{"formula": "BaTiSi3O9", "sg": "P-6c2", "xc": "r²SCAN, of the electrons alone, at long wavelengths", "RI": 1.770, "n_max − n_min": 0.047, "measured": "refractive index 1.75 (benitoite, single crystal, at 589 nm, lower of the two principal indices), size of the birefringence 0.047 (benitoite, single crystal, at 589 nm)"}
{"formula": "Rb2CrBr4", "sg": "P21/c, no. 14", "xc": "r²SCAN+rVV10", "largest atomic magnetic moment [μ_B]": 3.54, "saturation magnetization [T]": 0.00, "E(lowest non-FM order) − E(FM) [meV per magnetic atom]": -2}
{"formula": "AlB2-type holmium diboride", "xc": "DFT (PBE)", "mean atomic volume [A^3/atom]": 11.9, "measured": "volume 11.85 Å³/atom (diffraction)"}
{"formula": "K2TiS2F2", "sg": "C2/m, no. 12", "xc": "hybrid DFT (HSE06)", "computed energy band gap [eV]": 1.69}
{"formula": "SrZn5", "sg": "P6/mmm, no. 191", "xc": "rev-vdW-DF2", "mean atomic volume [A^3/atom]": 18.7, "measured": "SrZn5 (Pnma): volume 19.59 Å³/atom (diffraction)"}
{"formula": "MoPI", "sg": "P63mc, no. 186", "case": "2D sheet, layer count 1", "xc": "PBE+D3(BJ)", "remark": "doubtful", "work function [eV]": 4.83}
{"formula": "ordered Ga0.5Al1.5O3", "sg": "Pna21, no. 33", "xc": "DFT (r2SCAN)", "enthalpy of formation [eV/atom]": -2.98}
{"formula": "Ba2CrWO6", "sg": "I4/mmm, no. 139", "xc": "r²SCAN+U", "largest atomic magnetic moment [μ_B]": 3.04, "saturation magnetization [T]": 0.00, "E(lowest non-FM order) − E(FM) [meV per magnetic atom]": -21.5}
{"formula": "RbNaPdH2", "sg": "Cmcm", "xc": "hybrid DFT (HSE06)", "computed direct band gap [eV]": 0.55}
{"formula": "CuNi2O3", "sg": "Cmcm, no. 63", "xc": "DFT (r2SCAN)", "computed direct band gap [eV]": 1.01}
{"formula": "Li2Ca2(CO3)3", "sg": "R3, no. 146", "xc": "DFT (PBEsol)", "crystallographic density D_x [g/cm3]": 2.54}
{"formula": "GeSi2C3", "sg": "P63mc, no. 186", "case": "cell parameters taken from TiSi2C3", "xc": "DFT (PBEsol)", "static k value": 10.9}
{"formula": "NaTlTe", "sg": "P4/nmm, no. 129", "xc": "r²SCAN+rVV10", "crystallographic density D_x [g/cm3]": 6.20, "ΔE vs. competing phases [meV/atom]": 37, "cohesive energy (E_coh) [eV/atom]": 2.68}
{"formula": "Zr2HS3Cl3", "sg": "Cm, no. 8", "xc": "the Bethe-Salpeter equation (on r²SCAN's bands)", "Bethe-Salpeter binding energy E_b of the first singlet exciton [eV]": 0.933, "splitting between the lowest singlet and the lowest bright exciton [meV]": 67, "total oscillator strength f_tot of the first bright exciton [per nm³]": 0.12, "lowest bright exciton oscillator strength for optimally polarised light [per nm³]": 0.4, "singlet–triplet energy gap ΔE_ST [meV]": 119.6}
{"formula": "Tl5Se2I", "sg": "I4/mcm, no. 140", "xc": "DFT (PBE)", "hole density-of-states effective mass [m_0]": 0.595, "energy separation between the highest and second-highest valence bands at the VBM k-point [eV]": 0.11}
{"formula": "YRuSi", "sg": "Pnma, no. 62", "xc": "PBEsol, from the Fermi surface", "average plasma frequency [eV]": 2.90}
{"formula": "ZnTlSb", "sg": "P21/c, no. 14", "case": "temperature: 300", "xc": "Boltzmann equation in PET-MAD, on a structure that the potential relaxed and DFT didn't", "relative coherence contribution to the lattice thermal conductivity at 300 K (BTE, machine-learned potential) [%]": 15, "relative contribution of four-phonon processes to the scattering of heat-carrying modes at 300 K, from the Boltzmann transport equation with a machine-learned potential [%]": 14, "MFP below which phonons contribute 50% of κ_lat at 300 K (ML potential, BTE) [nm]": 31.2}
{"formula": "dipotassium tritelluride", "sg": "Immm, no. 71", "xc": "the Wannier-Mott model (on r²SCAN's masses and permittivity)", "effective Bohr radius of the Mott-Wannier exciton [angstrom]": 15.4, "Wannier–Mott exciton Rydberg energy Ry* [eV]": 0.057}
{"formula": "LiZn2Al", "sg": "Fm-3m, no. 225", "xc": "DFT (PBE)", "total magnetic moment per atom [Bohr magnetons per atom]": 0.00}
{"formula": "KLiCd3O4", "sg": "Cm", "xc": "hybrid DFT (HSE06)", "enthalpy of formation [eV/atom]": -1.22}
{"formula": "InTa2Se4", "sg": "Imm2, no. 44", "xc": "r²SCAN+rVV10", "solar absorptance α_s (flat surface) [%]": 67, "−ε_1/ε_2 at 633 nm": 0.00, "power reflection coefficient at 633 nm [%]": 32, "visible light transmittance of a film 10 nm thick [%]": 49, "polarization contrast in reflectance at 633 nm [points]": 7, "E_p,mid/E_p,max of the three principal plasma energies": 0.87}
{"formula": "Zn3HgSTe3", "sg": "P3m1, no. 156", "xc": "Stillinger-Weber (force field)", "lowest ω_opt(Γ) (< 0 if imaginary) [1/cm]": 35.84}
{"formula": "Sr2ZrTiO6", "sg": "P4mm, no. 99", "case": "at p = 6 GPa", "xc": "PBEsol+U", "computed E_g^dir [eV]": 2.815}
{"formula": "La5NiSn2", "sg": "Fmmm, no. 69", "xc": "DFT (r2SCAN)", "remark": "the magnetic order is undecided", "largest atomic magnetic moment [μ_B]": 0.23, "saturation magnetization [T]": 0.04, "absolute spin polarisation at the Fermi level [%]": 15}
{"formula": "Hg2Ti2O(PO4)2", "sg": "I4/m, no. 87", "xc": "r²SCAN+rVV10", "enthalpy of formation [eV/atom]": -2.42}
{"formula": "BaAlSiH", "sg": "P3m1, no. 156", "case": "under uniaxial strain of -1.6% in the [0001] direction", "xc": "PBE0@PBE", "computed energy band gap [eV]": 1.68}
{"formula": "TaNb", "sg": "Pm-3m", "xc": "optB88-vdW", "mean atomic volume [A^3/atom]": 18.1}
{"formula": "LiSiB3", "sg": "R-3m, no. 166", "xc": "DFT (PBE)", "crystallographic density D_x [g/cm3]": 1.92, "cohesive energy (E_coh) [eV/atom]": 5.12}
{"formula": "RhIrIn2", "sg": "Fm-3m", "xc": "DFT (r2SCAN)", "crystallographic density D_x [g/cm3]": 13.11, "ΔE vs. competing phases [meV/atom]": 21, "cohesive energy (E_coh) [eV/atom]": 4.67, "D(E_F) [per eV per atom]": 0.57}
{"formula": "ScGaAlN3", "sg": "P3m1", "xc": "DFT (PBEsol)", "static k value": 38.2}
{"formula": "body-centered cubic niobium metal", "case": "at p = 20 GPa", "xc": "GFN1-xTB (tight binding)", "mean atomic volume [A^3/atom]": 16.8, "measured": "Nb (Im-3m) at ambient pressure: volume 17.98 Å³/atom (diffraction)"}
{"formula": "InGaNAs(11-20) surface", "sg": "P3m1, no. 156", "case": "t_film = 7.5 Å", "xc": "PET-MAD-S 1.6 (machine-learned potential)", "surface energy σ [J/m²]": 0.55}